{"formula": "tetragonal BaTiO3", "sg": "P4mm", "case": "-1.2% uniaxial strain along [110]", "xc": "DFT (PBEsol)", "remark": "doubtful", "lowest optical phonon at the zone centre (negative if imaginary) [cm⁻¹]": -30.38}
{"formula": "KPuSn2Cl8", "sg": "P-1", "xc": "r2SCAN+U", "magnetisation [T]": 0.15}
{"formula": "ordered Ge0.25Si0.75", "sg": "C2/m", "xc": "DFT (PBEsol)", "lowest optical phonon at the zone centre (negative if imaginary) [cm⁻¹]": 88.50}
{"formula": "FeBi2F8", "sg": "C2/m", "xc": "r2SCAN+U", "energy of formation [eV/atom]": -2.58}
{"formula": "gadolinium polonide (GdPo)", "sg": "P-6m2", "xc": "r2SCAN+rVV10", "absorption of a small sphere in water (400 to 700 nm) [μm²/μm³]": 10, "absorption of a small sphere in water (700 to 1350 nm) [μm²/μm³]": 3.9}
{"formula": "La3Au2In", "sg": "P4/mmm", "xc": "r2SCAN meta-GGA", "nearest neighbours (La–Au) [Å]": 3.26, "nearest neighbours (La–In) [Å]": 3.43}
{"formula": "Sr3SiO5 (100) (P4/ncc)/SrMg2As2 (10-11) (P-3m1) heterostructure", "xc": "r2SCAN+rVV10 with HSE06 band edges", "valence offset (film less substrate) [eV]": -2.73, "conduction offset (film less substrate) [eV]": 1.02}
{"formula": "Rb2NaAgTiSe4", "sg": "C222", "xc": "optB88-vdW", "mean electron mass [m_e]": 1.36}
{"formula": "Ag3Pd2Y3", "sg": "P-62m", "xc": "r2SCAN meta-GGA", "field gradient Vzz (Y) [×10²¹ V/m²]": 5.04, "field gradient's asymmetry (Y)": 0.03, "field gradient Vzz (Pd) [×10²¹ V/m²]": 10.2, "field gradient's asymmetry (Pd)": 0.00, "quadrupole coupling size (Pd) [MHz]": 163, "highest NQR line (Pd) [MHz]": 48.9}
{"formula": "HfC (100) (Fm-3m) grown on HfW2 (100) (Fd-3m)", "xc": "r2SCAN+rVV10", "work of separation [J/m²]": 3.90, "shortest distance across [Å]": 2.01, "contact potential [eV]": 0.0728}
{"formula": "Mg3ZnTe4", "sg": "P-43m", "case": "N on Te's site", "xc": "r2SCAN+rVV10 with HSE06 band edges", "remark": "further charges may be stable", "transition level above valence band (0/-1) [eV]": 0.41, "transition level below conduction band (0/-1) [eV]": 2.42}
{"formula": "C14 MoBe2", "sg": "P63/mmc", "xc": "r2SCAN meta-GGA", "width of hyperbolic range [eV]": 0.00, "mean interband ε2 from 800 to 2500 nm": 39}
{"formula": "FeCoSn4", "sg": "I422", "xc": "r2SCAN meta-GGA", "electrons per atom (filled shells, Fe 3d)": 6.8, "band centre from the Fermi level (filled shells, Fe 3d) [eV]": -2.67, "electrons per atom (filled shells, Co 3d)": 7.9, "band centre from the Fermi level (filled shells, Co 3d) [eV]": -2.20, "electrons per atom (filled shells, Sn 5s)": 1.5, "band centre from the Fermi level (filled shells, Sn 5s) [eV]": -7.31}
{"formula": "Ag2CrF6", "sg": "P42/mnm", "xc": "HSE06 hybrid DFT", "sizes of the largest moments within atomic spheres (Cr) [μB]": 2.34, "sizes of the largest moments within atomic spheres (Ag) [μB]": 0.32}
{"formula": "SnLa6P4", "sg": "Cmcm", "xc": "r2SCAN+rVV10", "energy above hull [meV/atom]": 2, "cohesive energy [eV/atom]": 5.45, "density [g/cm³]": 5.40, "formation energy with spin-orbit coupling [eV/atom]": -1.546}
{"formula": "ZrNBr", "sg": "R-3m", "case": "at 600 K", "xc": "r2SCAN+rVV10", "lattice thermal conductivity [W/(m K)]": 6.3, "isotopically pure lattice thermal conductivity [W/(m K)]": 6.4, "lattice thermal conductivity in 100 nm grains [W/(m K)]": 4.8, "lattice thermal diffusivity [mm²/s]": 3.0, "isochoric heat capacity [MJ/(m³ K)]": 2.09, "heat capacity weighted anharmonic linewidth percent of frequency": 2.3}
{"formula": "P63/mmc Ti(0001) on Fd-3m Mg2GeO4(111)", "xc": "r2SCAN+rVV10", "remark": "this method failed a lab check: work of separation", "work of separation [J/m²]": 5.02}
{"formula": "Ga2AlN3", "sg": "I-4m2", "case": "-1.6% uniaxial strain along [110]", "xc": "TASK", "calculated smallest direct gap [eV]": 3.575, "experiment": "Ga2AlN3 (alloy, P63mc): band gap = 4.09 eV (film, photoluminescence peak)"}
{"formula": "magnesium hexafluorostannate (MgSnF6)", "sg": "C2/m", "xc": "HSE06+BSE", "binding energy of the lowest direct exciton [eV]": 2.559, "energy of the lowest bright exciton [eV]": 5.577, "refractive index at 589 nm with excitons": 1.459}
{"formula": "V2CrC2", "sg": "Cmc21", "xc": "DFT (PBEsol)", "refractive index at 589 nm": 3.238, "refractive index at 193 nm": 1.958, "extinction coefficient at 193 nm": 2.796}
{"formula": "Ba2Zn3Ga2", "sg": "C2/m", "xc": "r2SCAN meta-GGA", "states at the Fermi level [per eV per atom]": 0.64}
{"formula": "Sn4Cu9Ba", "sg": "I4/mcm", "xc": "r2SCAN meta-GGA", "shear modulus [GPa]": 56.0, "Young's modulus [GPa]": 141, "Poisson ratio": 0.26, "density [g/cm³]": 8.36, "hydrostatic bulk modulus [GPa]": 99.5, "universal anisotropy index": 0.07}
{"formula": "Pd2P", "sg": "Fm-3m", "xc": "DFT (PBEsol)", "density of states within about 0.2 eV of the Fermi level [states/eV per atom]": 0.680, "mean Fermi velocity [10⁵ m/s]": 5.692, "shear modulus (Hill average) [GPa]": 40.88, "Young's modulus (Hill average) [GPa]": 114.2, "elastic constant C11 [GPa]": 226.5, "elastic constant C12 [GPa]": 161.3}
{"formula": "LiC2HO4·H2O", "sg": "P1", "xc": "r2SCAN meta-GGA", "energy above hull [meV/atom]": 54, "cohesive energy [eV/atom]": 4.76, "density [g/cm³]": 1.88}